Within HSE06, ZrTe (P-6m2) (+1.6% biaxial strain in the (10-10) plane) is found to have a mean atomic volume of 24.1 Å³ per atom. In experiments on unstrained ZrTe (P-6m2), the volume is 23.68 Å³/atom (diffraction).
Within r²SCAN+rVV10, C17H12FNO (No. 2) is found to have a conduction-band effective mass at 6° from the a axis of 2.7 m_0, a m_e* at 12° from the (010) plane normal of 12 m_0 and an electron effective mass at 6° from c* of 27 m_0.
Y on Ca's site next to Y on Ca's site in CaF2 (Fm-3m) was studied in HSE06 (remark: the host may rearrange around Y_Ca–Y_Ca(-1)), where its μ_spin(q = -1) equals 1 μB.
Within r2SCAN, the La–Mo antisite pair in Mo6LaSe8 (No. 148) (charge: 0) (remark: ends as another defect, in which an exchanged atom lies far from the site that it was given) is found to have a formation energy of a close antisite pair of 4.71 eV.
Within r²SCAN+rVV10, C11H13CuNO6 (No. 4) is found to have an elastic constant C11 of 39.0 GPa, an elastic constant C12 of 15.2 GPa, an elastic constant C13 of 12.7 GPa, an elastic constant C22 of 28.6 GPa, an elastic constant C23 of 14.5 GPa and an elastic constant C33 of 26.0 GPa.
Within r2SCAN, AuPdH (No. 160) is found to have a total magnetic moment per atom of 0.00 Bohr magnetons per atom.
AgCu5La (No. 62) was studied in r2SCAN, where its maximum ρλ over the transport axes equals 23.2 ×10⁻¹⁶ Ω m².
Within r2SCAN, Zn2Ag2Y3 (No. 12) is found to have a density of states at the Fermi level of 0.56 per eV per atom.
Al9Ir3Mg2 (No. 63) was studied in r2SCAN, where its bare intraband plasma frequency ħω_p equals 3.55 eV, its smallest principal Drude plasma energy ħω_p equals 2.84 eV, its lowest bulk plasmon energy equals 18.20 eV, its solar absorptivity of the opaque material equals 44 %, its T_lum (film thickness 10 nm) equals 30 % and its width of the hyperbolic frequency range equals 0.00 eV.
RbKP3 (Fmmm) was studied in r²SCAN+rVV10, where its principal component of the electric field gradient at the rubidium site equals 2.73 ×10²¹ V/m², its η of the EFG at Rb equals 0.75, its magnitude of the Rb quadrupole coupling constant equals 8.81 MHz, its highest zero-field quadrupole resonance frequency of the Rb nuclei equals 4.81 MHz, its principal component of the electric field gradient at the potassium site equals 1.36 ×10²¹ V/m² and its η of the EFG at K equals 0.45.
Within vdW-DF2, Heusler TiCo2Si is found to have a lattice parameter a of 5.856 Å. Experimentally, it has a = 5.743 Å.
PaAc2RbS6 (No. 146) was studied in r²SCAN+rVV10, where its principal component of the electric field gradient at the rubidium site equals 4.08 ×10²¹ V/m², its η of the EFG at Rb equals 0.00, its magnitude of the Rb quadrupole coupling constant equals 13.2 MHz, its highest zero-field quadrupole resonance frequency of the Rb nuclei equals 6.59 MHz, its principal component of the electric field gradient at the protactinium site equals -4.21 ×10²¹ V/m² and its η of the EFG at Pa equals 0.00.
ZnCu2Sr (No. 166) was studied in SevenNet-l3i5 (machine-learned potential), where its lowest optical phonon frequency at Γ (imaginary shown as negative) equals 62.45 cm^-1.
Ga4InMgO8 (No. 216) was studied in HSE06, where its mean atomic volume equals 11.1 Å³ per atom.
Within r²SCAN+rVV10, Zn2SnTe4 (P-42m) is found to have a principal component of the electric field gradient at the zinc site of -0.53 ×10²¹ V/m², a η of the EFG at Zn of 0.27, a magnitude of the Zn quadrupole coupling constant of 1.56 MHz, a highest zero-field quadrupole resonance frequency of the Zn nuclei of 0.462 MHz, a principal component of the electric field gradient at the tin site of -0.15 ×10²¹ V/m² and a η of the EFG at Sn of 0.00.
Within r²SCAN+rVV10, Au2Cs6ICl2 (No. 12) is found to have an E above hull of 82 meV/atom, a cohesive energy E_c of 2.71 eV/atom, a ρ of 4.18 g/cc and a formation enthalpy with spin-orbit coupling of -1.194 eV/atom.